K2Hg2CdS4 (space group #60) was studied in r2SCAN+rVV10, where its computed electronic band gap equals 2.3 eV.
B20 ruthenium monosilicide was studied in rSCAN, where its computed electronic band gap equals 0.3 eV. When it is measured, the band gap is 0.31 eV (activated resistivity).